First-principles data

crystal  symmetry  functional  estimated Stokes shift of Ce³⁺ [eV]  estimated width of each of Ce³⁺'s two emission bands at 300 K [meV]
Gd3La9OCl34  Pm  an estimate of Ce³⁺'s light (r2SCAN+U ΔSCF and a learned potential's force constants)  0.10  124
MgGd2La2CaSi2O12  I4_1/acd  an estimate of Ce³⁺'s light (r2SCAN+U ΔSCF and a learned potential's force constants)  0.45  283
Mg3Ba5Na2H18  R-3  an estimate of Ce³⁺'s light (r2SCAN+U ΔSCF and a learned potential's force constants)  0.34  288
Y2Si3O3N4  P21  an estimate of Ce³⁺'s light (PBEsol ΔSCF and a learned potential's force constants)  0.21  195